How well do first-principles methods describe chalcopyrite CuInSe2 (I-42d)?

Mean speed of sound
- calculated, r²SCAN: 2.28 km/s
- measured: 2.229 km/s (polycrystal, 295 K, ultrasonic pulse-echo)
- measured: 2.338 km/s

Debye temperature
- calculated, BEEF-vdW: 215 K
- calculated, LDA: 236.5 K
- calculated, HSEsol: 239 K
- calculated, HSE06+D3: 232 K
- calculated, r²SCANh: 237 K
- calculated, MS2: 224 K
- calculated, SCAN: 232 K
- calculated, PBE: 222 K
- calculated, PBE+D3: 219 K
- calculated, r²SCAN: 231.8 K
- calculated, PBEsol: 228.1 K
- calculated, PBE0: 236 K
- calculated, HSE06: 234 K
- calculated, AM05: 230 K
- measured: 222 K (chalcopyrite, calorimetric, 0 K value, low-temperature specific heat)
- measured: 221.9 K (chalcopyrite)
- measured: 218 K (chalcopyrite)

Highest zone-center phonon (calculated without LO-TO splitting)
- calculated, r²SCAN: 210.6 cm⁻¹
- calculated, SG4: 212.1 cm⁻¹
- calculated, revPBE+D3: 224.8 cm⁻¹
- calculated, SevenNet-l3i5 (machine-learned potential): 202.9 cm⁻¹
- calculated, PBEsol: 210.6 cm⁻¹
- calculated, N12: 204.9 cm⁻¹
- calculated, PBE: 196.9 cm⁻¹
- calculated, LDA: 220.4 cm⁻¹
- calculated, PET-OMAD-S (machine-learned potential): 207.8 cm⁻¹
- calculated, PBE+D4: 219.9 cm⁻¹
- calculated, MACE-MPA-0 (machine-learned potential): 197.5 cm⁻¹
- calculated, PET-OMat-S+D3(BJ) (machine-learned potential): 212.3 cm⁻¹
- calculated, MACE-MPA-0+D3(BJ) (machine-learned potential): 214.4 cm⁻¹
- calculated, PET-OMat-S (machine-learned potential): 197.2 cm⁻¹
- measured: 212 cm⁻¹ (unpolarised far-infrared reflectivity)

Density
- calculated, HSE06: 5.61 g/cm³
- calculated, r²SCAN: 5.68 g/cm³
- calculated, PBEsol: 5.786 g/cm³
- calculated, HSE06+D3: 5.88 g/cm³
- calculated, HSEsol: 5.83 g/cm³
- calculated, PBE: 5.492 g/cm³
- calculated, r²SCAN+rVV10: 5.77 g/cm³
- measured: 5.75 g/cm³

Bulk modulus
- calculated, LDA: 68.37 GPa
- calculated, PBEsol: 62.96 GPa
- calculated, vdW-DF2: 42.2 GPa
- calculated, MS2: 60.5 GPa
- calculated, PET-OMat-S (machine-learned potential): 53.79 GPa
- calculated, PET-OMAD-S (machine-learned potential): 60.18 GPa
- calculated, LAK: 55.7 GPa
- calculated, PBE0: 58 GPa
- calculated, r²SCAN: 61.15 GPa
- calculated, SCAN: 61.8 GPa
- calculated, PBE: 53.39 GPa
- calculated, HSE06+D3: 66.1 GPa
- calculated, r²SCAN+rVV10: 65 GPa
- calculated, HSE06: 57 GPa
- measured: 53.6 GPa (chalcopyrite)
- measured: 75 GPa
- measured: 72 GPa (X-ray diffraction in a diamond anvil cell)

Lattice thermal conductivity at 300 K
- calculated, PET-OMat-S (machine-learned potential): 5.511 W/(m K)
- calculated, PET-OMAD-S (machine-learned potential): 5.642 W/(m K)
- calculated, PBEsol: 7.578 W/(m K)
- calculated, PET-MAD-S 1.6+D3(BJ) (machine-learned potential): 5.633 W/(m K)
- calculated, r²SCAN: 7.422 W/(m K)
- calculated, Boltzmann equation in the hybrid HSE06, by the Boltzmann equation in HSE06: 6.75 W/(m K)
- calculated, PET-MAD-S 1.6 (machine-learned potential): 6.149 W/(m K)
- measured: 3.7 W/(m K) (thermal conductivity, chalcopyrite, 300 K)
- measured: 0.086 W/(cm K), or 8.6 W/(m K) (thermal conductivity, 273 K)
- measured: 4.6 W/(m K) (thermal conductivity, 300 K)
- measured: 0.09 W/(cm K), or 9 W/(m K) (thermal conductivity, chalcopyrite)

Shear modulus
- calculated, BLYP: 20.9 GPa
- calculated, PBEsol: 22.49 GPa
- calculated, r²SCAN+D4: 23.3 GPa
- calculated, vdW-DF3-opt2: 20.5 GPa
- calculated, r²SCAN+D3: 23.3 GPa
- calculated, r²SCAN: 23.14 GPa
- calculated, HSE06: 23.7 GPa
- calculated, HSEsol: 24.8 GPa
- calculated, PBE: 21.6 GPa
- calculated, LDA: 24.36 GPa
- calculated, PBE0: 23.9 GPa
- calculated, rVV10: 19.6 GPa
- calculated, RPBE: 20.9 GPa
- calculated, r²SCAN0: 24.5 GPa
- measured: 21.81 GPa (polycrystal, 295 K, from pulse-echo speeds of sound)

Formation energy
- calculated, SCAN: -0.504 eV/atom
- calculated, r²SCAN+SOC: -0.557 eV/atom
- calculated, PBEsol: -0.41 eV/atom
- calculated, PBEsol+D3: -0.36 eV/atom
- calculated, LDA: -0.401 eV/atom
- calculated, PBE0: -0.609 eV/atom
- calculated, optB86b-vdW: -0.4 eV/atom
- calculated, MS2: -0.368 eV/atom
- calculated, r²SCAN+rVV10: -0.537 eV/atom
- calculated, SevenNet-l3i5 (machine-learned potential): -0.444 eV/atom
- calculated, BLYP: -0.487 eV/atom
- calculated, r²SCANh: -0.616 eV/atom
- calculated, r²SCAN+D3(BJ): -0.535 eV/atom
- calculated, PBE: -0.438 eV/atom
- measured: -200 kJ/mol, or -0.52 eV/atom (formation enthalpy)

Longitudinal speed of sound
- calculated, PBEsol: 4.009 km/s
- calculated, RPBE: 3.74 km/s
- calculated, PET-OMAD-S (machine-learned potential): 3.871 km/s
- calculated, SCAN: 4.04 km/s
- calculated, LDA: 4.131 km/s
- calculated, PBE: 3.87 km/s
- calculated, optB88-vdW: 3.86 km/s
- calculated, r²SCAN: 4.037 km/s
- calculated, revTPSS: 3.88 km/s
- calculated, vdW-DF-cx: 3.92 km/s
- calculated, vdW-DF3-opt2: 3.89 km/s
- calculated, rVV10: 3.85 km/s
- calculated, PBE+D3: 3.94 km/s
- calculated, rev-vdW-DF2: 3.87 km/s
- measured: 4.143 km/s (polycrystal, 295 K, ultrasonic pulse-echo)
- measured: 3.77 km/s (diamond-like, literature experiment)

Entropy at 300 K
- calculated, PBEsol: 158.7 J/(K mol CuInSe2)
- calculated, PET-OMAD-S (machine-learned potential): 162.2 J/(K mol CuInSe2)
- calculated, r²SCAN: 159 J/(K mol CuInSe2)
- measured: 163 J/(mol K) (standard entropy, 298 K, EMF)
- measured: 158.2 J/(mol K) (standard entropy, 298.15 K, adiabatic calorimetry)